Calculated properties

According to r2SCAN+rVV10, a disordered solid solution of Cd$_x$Mg$_{1-x}$Te (x = 0.743) (space group F-43m, No. 216) has a cell volume per atom of 34.3 Å³/atom.
According to r2SCAN+rVV10, LiCd5As3Se (space group Ibca) has a cell volume per atom of 24.7 Å³/atom.
At the PBEsol level, chalcopyrite zinc germanium arsenide shows a cell volume per atom of 22.4 Å³/atom. Experiment gives it a volume of 22.40 Å³/atom (diffraction).
At the r2SCAN level, a disordered solid solution of Ca(Lu$_x$Al$_{1-x}$)$_2$O$_4$ (x = 0.25) (space group Pnma, No. 62) shows a cell volume per atom of 10.3 Å³/atom.